Calculated properties

| crystal | space group | system | theory | remark | result | experimental value |
|---|---|---|---|---|---|---|
| α-lithium iridate | C2/m | - | PBE+D3 | - | cell volume per atom 8.9 A^3/atom | - |
| orthorhombic AgLuBaTe3 | Cmcm | - | r2SCAN+rVV10 | - | formation energy -1.42 eV/atom | - |
| Ca5SnSe6 | C2/m | - | r2SCAN+rVV10 shifted to the HSE06 gap | - | calculated blueshift of the absorption onset from the bandgap 0.56 eV; threshold energy for direct absorption of 10 per micrometer 3.58 eV; α_direct at λ = 589 nm 0.00 per μm; maximum theoretical PV efficiency for a 0.5-micrometer-thick absorber (direct absorption only) 3.1 % | - |
| orthorhombic Rh5Mo3 | Amm2 | - | r²SCAN | - | first-neighbor distance r(Rh–Rh) 2.68 Å; closest Mo–Rh contact distance 2.69 Å | - |
| monoclinic Lu2Ac2Te5S | Cm | ε_biax = -2.4% in the (010) plane, all other strains zero | PET-MAD-S 1.6 (machine-learned potential) | - | frequency of the lowest Γ-point optical mode (negative values denote imaginary frequencies) 41.15 cm-1 | - |
| NbMo4 | C2/m | - | r²SCAN | - | average Bader volume per Nb atom 14.7 Å^3; average Bader volume per Mo atom 16.4 Å^3 | - |
| rhombohedral Y2NiSiO6 | R-3 | - | SCAN | - | largest on-site spin moment 1.674 μB | - |
| cubic boron nitride | F-43m | magnesium–beryllium defect pair (Mg_B–Be_B) | HSE | shallow levels aren't counted | q_max (most positive stable charge) 0 e; most negative thermodynamically stable charge state -2 e | - |
| anti-Th3P4-type Gd4Sb3 | - | - | r2SCAN+rVV10 | - | C11 136 GPa; C12 36.1 GPa; C44 30.7 GPa | - |
| CaCuZn2 | R3m | - | PET-MAD-S 1.6 (machine-learned potential) | - | frequency of the lowest Γ-point optical mode (negative values denote imaginary frequencies) 81.74 cm-1 | - |
| rhombohedral SnPbLi2Cl6 | R3 | - | r2SCAN+rVV10 | - | DOS effective mass m_d* of the conduction band 3.3 m_e; effective conduction band density of states (300 K) 1.5e+20 cm⁻³; E_CB2 − E_CB1 0.15 eV; m_h 4.4 m_e; hole density-of-states effective mass 8.1 m_e; valence band effective density of states N_v at 300 K 5.8e+20 cm⁻³ | - |
| monoclinic CuRbCsF6 | C2 | - | r2SCAN shifted to the HSE06 gap | - | n_∞ 1.59; electronic contribution to the dielectric constant 2.52; index of refraction at 589 nm 1.68; long-wavelength birefringence 0.019; 589 nm birefringence 0.286; threshold energy for direct absorption of 1 per micrometer 2.02 eV | - |
| tetragonal SnV2 | I4/mmm | - | r²SCAN | - | magnetization M 0.00 Bohr magnetons per atom | - |
| monoclinic Mn8Nb3Hf | Cm | - | r²SCAN | - | compression modulus 103 GPa | - |
| monoclinic ZnAu4Pd | C2/m | - | r²SCAN | - | compression modulus 155 GPa | - |
| orthorhombic barium dibromide | - | - | rev-vdW-DF2 | - | lattice parameter a 8.230 Å; lattice constant b 4.931 Å; unit-cell parameter c 9.925 Å | a = 8.276, b = 4.956, c = 9.919 Å (diffraction, on the paper's own axes) |
| 4H-zinc monosulfide | P6_3mc | at 5 GPa | HSE12s | - | calculated lowest direct band-gap energy E_dir 3.881 eV | ZnS (4H, P63mc) at ambient pressure: band gap = 3.85 eV |
| triclinic Sn2PuKF8 | P-1 | - | r2SCAN+U | - | closest Sn–F contact distance 2.06 Å; closest Pu–F contact distance 2.22 Å; closest K–F contact distance 2.60 Å | - |
| monoclinic Pt4La3Ge2 | C2/m | (010) face, thickness t = 4.3 Å | PET-OMat-S (machine-learned potential) | - | γ_surf 0.95 J m⁻² | - |
| tetragonal TaTiC2 | P4/mmm | - | PBEsol+DMFT at 600 K with a fixed double counting, paramagnetic | - | band gap of the paramagnetic state from DMFT 0.0 eV; m*/m_band (DMFT) 1.05; Sommerfeld parameter γ per f.u. in dynamical mean-field theory (DMFT) 2.9 mJ/(mol K²); largest instantaneous local magnetic moment along one axis from DMFT 1.50 μB; largest screened local moment along one axis from paramagnetic DMFT 0.00 μB | - |
| trigonal FeMg2SrH8 | P-3m1 | - | r²SCAN | - | Fröhlich coupling constant α for electrons 2.16; stabilisation energy of the electron polaron 141 meV; electron effective mass including polaronic renormalisation 1.2 m_e; α_h 6.62; average ħω_LO 63 meV | - |
| tetragonal Ir4Y2GeSi3 | P-4m2 | - | r²SCAN | - | g(E_F) 0.42 per eV per atom | - |
| cubic CaIn2Ge | Fm-3m | - | GGA-PBEsol | - | frequency of the lowest Γ-point optical mode (negative values denote imaginary frequencies) 86.81 cm-1 | - |
| tetragonal Al8Cu4Eu | I4/mmm | - | PBE+U | - | largest on-site spin moment 6.680 μB | - |